DFT-PBEsol run on rock salt ScS in Fm-3m, cubic, external pressure of 4 GPa (remark: doubtful) finished: λ = 0.671 [experimental value: ScS (rocksalt, Fm-3m) at ambient pressure: electron–phonon coupling constant 0.61 (ceramic, by McMillan's formula, specific heat with McMillan formula)]
PET-MAD-S 1.6+D3(BJ) (machine-learned potential) run on Bi3SbS2TeSe3 in Cm, sheet, 2 layers finished: cleaving energy = 0.37 J/m2
PET-OMAD-S (machine-learned potential) run on CdZnW2O8 in P2 finished: average volume per atom = 11.8 Å3/atom
DFT-PBEsol run on ScAuGe in F-43m, cubic finished: bulk modulus = 109 GPa
DFT-PBEsol run on ordered Ga0.5Al0.5N in P3m1, trigonal, neutral Ga vacancy, vs. pure elements, 36 atoms/cell (remark: doubtful: the run may have ended in a false, metastable or unconverged electronic or spin state) finished: E_f = 7.80 eV
DFT-r2SCAN run on TiAgAl2 in P4/mmm, tetragonal finished: ΘD (elastic) = 459.0 K
PET-OMat-S (machine-learned potential) run on La2Se3 in P-3m1, trigonal finished: average volume per atom = 30.5 Å3/atom
optB88-vdW run on GaBP2 in P-4m2 finished: minimum optical phonon frequency ω_min at the Γ point (imaginary modes negative) = 168.1 1/cm